DFT results

cubic Y12Co6Te [Im-3] by r²SCAN => Bader volume averaged over Y sites 20.4 Å3, Bader volume averaged over Co sites 26.5 Å3, Bader volume averaged over Te sites 45.5 Å3
orthorhombic Ti3CSb [Cmcm] by r²SCAN+DMFT at 600 K with a fixed double counting, paramagnetic => paramagnetic DMFT band gap 0.0 eV, DMFT mass enhancement 1/Z 1.17, γ per formula unit (DMFT) 7.1 mJ/(mol K²), largest DMFT instantaneous on-site magnetic moment (z component) 1.60 Bohr magnetons, largest long-time local moment (z component, paramagnetic DMFT) 0.09 Bohr magnetons
tetragonal Ba2Pt3AgZn4 [P-4m2] by r²SCAN => electron occupation of the 5p subshell per barium atom 6.0, DOS-weighted average of E − E_F over occupied Ba 5p states -13.49 eV, electron occupation of the 5d subshell per platinum atom 9.5, DOS-weighted average of E − E_F over occupied Pt 5d states -2.92 eV, electron occupation of the 4d subshell per silver atom 9.9, DOS-weighted average of E − E_F over occupied Ag 4d states -5.29 eV
orthorhombic Ba3Sr4O7 [Immm], Cl substituting for O, Wyckoff position 4j (0.5, 0, 0.36) by HSE06 => trap level E_t − E_v (+1/0) 3.86 eV, trap depth E_c − E_t (+1/0) 0.00 eV
orthorhombic HfZr3CN2 [Imm2], same cell size and shape as HfNb3CN2 by HSE06 => calculated band-gap energy 0.0 eV
Mg2Sc2MoWO8 [C2/m], -0.75% uniaxial strain along [010] by PET-OMat-S (machine-learned potential) (remark: not the ground state; doubtful: it relaxed to a cell whose proportions differ from the given one's by over 8%; without LO-TO splitting) => highest-frequency Γ mode without LO–TO splitting 587 cm⁻¹
cubic Na8TiAs4 [Fd-3m] by r²SCAN => energy spacing of the two uppermost valence bands 0.00 eV
tetragonal Zr2AgIn [P4/mmm] by LDA => DOS near E_F (about ±0.2 eV) 0.749 states/eV per atom, Fermi-surface average of v_F 3.847 10⁵ m/s
hexagonal LaCdPb [P63mc] by PET-MAD-S 1.6 (machine-learned potential) (remark: without LO-TO splitting) => highest-frequency Γ mode without LO–TO splitting 130 cm⁻¹
tetragonal iron disilicide [P4/mmm], under uniaxial strain of +2% in the [001] direction, other dimensions fixed by HSE06 => lowest optical-branch frequency at the BZ center (negative for an imaginary mode) 226.9 cm⁻¹
monoclinic strontium ferrate(IV) [P21/m] by r²SCAN+U => m_h* along b 3.5 m_e, hole mass 6° off the c-axis 8.9 m_e, hole effective mass at 6 degrees from the direction perpendicular to the bc plane 11 m_e
Li2O2 [Pnma] by GW (G₀W₀@r²SCAN) => calculated band-gap energy 6.3 eV; vs measured: Li2O2 (P63/mmc): optical gap 3.0 eV (powder, 295 K, UV/Vis diffuse reflectance)